| formula | symmetry | case | functional | remark | calculated band gap [eV] | experimental value |
|---|---|---|---|---|---|---|
| NaZn9Si2 | I41/amd | - | r2SCAN | - | 0.0 | - |
| Y2CuTe | R3m | - | HSE12 | - | 0.0 | - |
| InGaAl2O6 | R-3 | ε_[0001] = +0.5%, uniaxial | HISS | - | 6.1 | - |
| Sr4CdAg3In4 | Pm | - | r2SCAN | - | 0.0 | - |
| Cd5BeS4Se2 | Pmm2 | - | HSE06 | - | 2.1 | - |
| SrZn2P2 | I4/mmm | - | SCAN | - | 0.5 | SrZn2P2 (P-3m1): optical gap = 1.7 eV (an indirect gap, at an unstated temperature, from a diffuse-reflectance Tauc plot, on a powder) |
| C14H12O8S4 | P-1 | ε_[001] = +0.5%, uniaxial | HSE06+D3(BJ) | - | 1.6 | - |
| MoZrCN | P4mm | - | HSE06 | - | 0.0 | - |
| TlInF6 | P-31c | - | HSE06 | - | 4.7 | - |
| ScZr4Zn | Cmmm | - | HSE12s | - | 0.0 | - |
| BaGa4Se7 | Pmn21 | - | r²SCAN+rVV10 | - | 2.2 | BaGa4Se7 (Pc): band gap = 2.64 eV |
| H-LaBO3 | - | - | HSE06 | - | 6.3 | - |
| AgBiO2 | C2/m | - | HSE06 | - | 2.5 | - |
| Ce2Br5 | P21/m | - | r2SCAN | doubtful: so small a gap may close between the k-points | 0.0 | - |
| InGeF7 | P21 | - | HSE06 | - | 5.8 | - |
| RbKFeCl4 | P21 | - | HSE06 | - | 3.7 | - |
| Rb2NaTl3Br6 | C2/m | - | r²SCAN+rVV10 | - | 3.5 | - |
| C14H11ClN2OS | P-1 | - | HSE06 | - | 3.4 | - |
| MnGaAl | Amm2 | - | r2SCAN | - | 0.0 | - |
| LaHoH2I4 | P-6m2 | - | r²SCAN+rVV10 | 4f levels left out | 2.9 | - |
| natrotantite (Na2Ta4O11) | - | - | HSE06 | - | 5.1 | band gap = 4.3 eV (powder) |
| K4NiPdSe4 | C2/m | - | GW (G₀W₀@r²SCAN) | - | 1.6 | - |
| BeHg2Te3 | Cmc21 | - | mBJ | - | 1.1 | - |
| Y2PbSi | Amm2 | lattice fixed to that of Y2SiGe | HSE12 | - | 0.0 | - |
| SnGe2SeTe2 | P-3m1 | - | PBEsol | - | 0.0 | - |
| LaYSc4 | Cmcm | - | r2SCAN | - | 0.0 | - |
| FrNi(CO3)2 | R-3 | - | HSE06 | - | 0.0 | - |
| RbCl2F | P4/mmm | - | LDA | - | 2.1 | - |
| ZnMn4S8 | F-43m | - | HSE06 | - | 0.0 | - |
| HfVN2 | P-6 | lattice fixed to that of NbVN2 | HSE06 | - | 0.0 | - |
| Be3ScN3 | P63/mmc | - | r2SCAN | - | 1.7 | - |
| Y0.35In0.65TaO4 | P2/c | random alloy | HSE06 | - | 5.4 | - |